DFT results

According to hybrid DFT (HSE06), a (100)-oriented surface of ordered Mg₀.₇₅Cd₀.₂₅Te [P4̄3m, #215] (Mg (out of MgCd) termination above 2 Te, from the bulk band edges) has a surface ionization energy of 7.29 eV.
According to r²SCAN-L, Mo1 N2 Zr1 [P6̄, #174] has a formation energy of -1.15 eV per atom.
At the r²SCAN+rVV10 level, Ba3NBr3 [C2/m] shows a hole mass (at 19° from the normal to the bc plane) of 4.0 m_e, a hole mass (at 19° from c) of 6.2 m_e and a hole mass (along b) of 29 m_e.
According to r²SCAN shifted to the HSE06 gap, Br1 C1 N3 Pr2 [Cmmm, #65] has a refractive index at long wavelengths of 2.22, an electronic permittivity of 4.94, a refractive index at 589 nm of 2.31, a birefringence at long wavelengths of 0.103, a birefringence at 589 nm of 0.111 and an onset of direct absorption at 1 per μm of 3.23 eV.
At the DFT (r2SCAN) level, In2 Na2 S6 Zr1 [C2/m, #12] shows a mean Bader basin volume (Na) of 9.5 Å³, a mean Bader basin volume (In) of 14.9 Å³, a mean Bader basin volume (Zr) of 12.4 Å³ and a mean Bader basin volume (S) of 31.1 Å³.
According to r²SCAN+rVV10 with HSE06 band edges, interstitial Pt in zinc-blende InP [F-43m] (remark: further charges may be stable) has a unpaired electrons (charge +2) of 0.00, a unpaired electrons (charge +1) of 1 and a unpaired electrons (charge 0) of 0.00.
At the MACE-MPA-0 (machine-learned potential) level, a (110)-oriented surface of Al2 Ir3 Mo1 [P4/mmm, #123] (d_slab = 4.1 Å) shows a surface energy of 2.47 J/m².
According to DFT (r2SCAN), Al3 Ir4 Zn1 [Pmmm, #47] has a states at the Fermi level of 0.14 per eV per atom.
At the r²SCAN+rVV10 level, K3 Sc1 Se6 Tm2 [C2/m, #12] shows a distance to the next valence band of 0.00 eV.
At the DFT (r2SCAN) level, the interface between TiNi₃ and β-Ga₂O₃(2̄01) shows an interface energy of -0.44 J/m².
At the a hybrid's calculation of manganese's light (HSE06 ΔSCF on r²SCAN+U's structure, scaled to measurement) level, Sr3WO6 [P21/c] shows an energy of Mn²⁺'s emission of 2.064 eV.
At the DFT (r2SCAN) level, the interface between YSb and BP(110) shows an interface energy of 1.69 J/m².
According to r²SCAN+U, Br6 Hg1 Pu1 Tl1 [P3̄1c, #163] has a magnetisation of 0.17 T.
According to r²SCAN+rVV10 with HSE06 band edges, cubic ThO₂(111) on rhombohedral YOF(0001) has a valence offset (film less substrate) of -0.226 eV and a conduction offset (film less substrate) of -0.854 eV.
At the DFT (r2SCAN) level, Cr4 Pb1 S8 [C2/m, #12] shows a formation energy of -0.86 eV per atom.
At the DFT (r2SCAN) level, Cs4 F9 Na1 O3 Sn1 W1 [R3m, #160] shows a bulk modulus of 23 GPa.
At the r²SCAN+rVV10 level, Cs1 I1 [Fm3̄m, #225] shows a vibrational free energy (50 K) of 5 meV/atom, a vibrational free energy (100 K) of -9 meV/atom, a vibrational free energy (200 K) of -55 meV/atom, a vibrational free energy (298 K) of -114 meV/atom, a vibrational free energy (600 K) of -337 meV/atom and a vibrational free energy (1000 K) of -694 meV/atom.
At the DFT (r2SCAN) level, L21 TiFe₂Al shows a density of states within about 0.4 eV of the Fermi level of 0.778 states/eV per atom, a spin polarisation near the Fermi level of -79.47 % and a largest spin moment on one atom of 0.783 μB.
When SnSe0.75S0.25 (alloy, Pnma) is measured, the band gap is 0.94 eV (300 K). According to hybrid DFT (HSE06), ordered SnSe₀.₇₅S₀.₂₅ [Pmn2₁, #31] has a calculated band gap of 0.64 eV.
At the HSE03 level, ordered AlAs₀.₂Sb₀.₈ [R3m, #160] shows a calculated smallest direct gap of 0.903 eV.
At the hybrid DFT (HSE06) level, HfTiMo2O10 [P-1] (+0.8% uniaxial strain along [001]) shows an electron effective mass of 0.98 electron masses.
At the DFT (r2SCAN) level, RhPt3Sn2 [Pmc21] shows an absorption of a small sphere in water (400 to 700 nm) of 16 μm²/μm³ and an absorption of a small sphere in water (700 to 1350 nm) of 4.1 μm²/μm³.
At the r²SCAN + spin-orbit coupling level, ordered ZnSnSb₁.₅P₀.₅ [C2, #5] (remark: The undoped crystal's own electrons and holes change the coefficient by 10 μV/K or more up to 10¹⁹ per cm³ at 600 K and up to 10¹⁹ at 900 K, and the second set's often at heavier doping and lower temperature too. Those values, of which some even have their sign reversed, hang on the gap, and on giving electrons and holes the same relaxation time. r2SCAN usually makes a gap too narrow. HSE06 gives these bands a gap of 0.55 eV) shows a undoped Seebeck coefficient with scattering by density of states (600 K) of -102 μV/K and a undoped Seebeck coefficient with scattering by density of states (900 K) of -83 μV/K.
At the hybrid DFT (HSE06) level, Ba3 Cl4 Li2 O7 V2 [C2/m, #12] shows a calculated least direct gap of 4.59 eV and a calculated band gap with spin-orbit coupling of 4.54 eV.
According to DFT (r2SCAN), B2 Fe1 Ir5 Sc2 [P4/mbm, #127] has an electrons per atom (filled shells, Sc 3d) of 1.9, a band centre from the Fermi level (filled shells, Sc 3d) of -3.18 eV, an electrons per atom (filled shells, Fe 3d) of 6.4, a band centre from the Fermi level (filled shells, Fe 3d) of -3.94 eV, an electrons per atom (filled shells, Ir 5d) of 7.9 and a band centre from the Fermi level (filled shells, Ir 5d) of -3.69 eV.
At the DFT (r2SCAN) level, Cu3Au8Ga2 [P2/m] shows a unscreened plasma energy of free electrons of 6.66 eV, a least unscreened plasma energy over polarisations of 6.21 eV, a plasmonic quality −ε1/ε2 at 633 nm of 2.2, a sunlight absorbed by an opaque piece of 20 %, a daylight through a 10 nm film of 40 % and a width of hyperbolic range of 0.00 eV.
According to r²SCAN+U+rVV10, I3 Mn1 Na1 [P2₁/m, #11] has an electron mass (along b) of 0.54 m_e.
As measured, AlSb (F-43m) has a density of 4.28 g/cm³ and a cohesive energy of 160 kcal/mol, or 3.47 eV per atom (ZnS type, atomization enthalpy at 298 K, thermochemical cycle). According to r²SCAN+rVV10, AlSb [F-43m] has a density of 4.23 g/cm³ and a cohesive energy of 3.51 eV/atom.
At the DFT (r2SCAN) level, Ga2 O5 Zn2 [Imm2, #44] (temperature: 300) shows a lattice thermal conductivity in its best direction at 300 K by the Boltzmann equation in r2SCAN of 30.44 W/(m K), a mean lattice thermal conductivity with one isotope of each element at 300 K by the Boltzmann equation in r2SCAN of 17.27 W/(m K), a share of the heat-carrying phonons' scattering that is by four-phonon collisions at 300 K by the Boltzmann equation in r2SCAN of 11.5 %, a free path beyond which half of the heat is carried at 300 K by the Boltzmann equation in r2SCAN of 66.2 nm, a lattice thermal conductivity along a at 300 K by the Boltzmann equation in r2SCAN of 30.44 W/(m K) and a lattice thermal conductivity along b at 300 K by the Boltzmann equation in r2SCAN of 8.21 W/(m K).
According to DFT (r2SCAN), Pd4CuZn5 [P4/mmm] has an electrons per atom (filled shells, Pd 4d) of 9.6, a band centre from the Fermi level (filled shells, Pd 4d) of -3.37 eV, an electrons per atom (filled shells, Cu 3d) of 9.8, a band centre from the Fermi level (filled shells, Cu 3d) of -3.43 eV, an electrons per atom (filled shells, Zn 3d) of 10 and a band centre from the Fermi level (filled shells, Zn 3d) of -7.57 eV.
According to mBEEF, Cd1 Cu2 S2 Se2 Si1 [Fmm2, #42] has a volume of 20.9 Å³ per atom.
At the DFT (r2SCAN) level, a (110)-oriented surface of Heusler TiPd₂Sn (d_slab = 6.8 Å) shows a density of states within about 0.2 eV of the Fermi level of 0.893 states/eV per atom.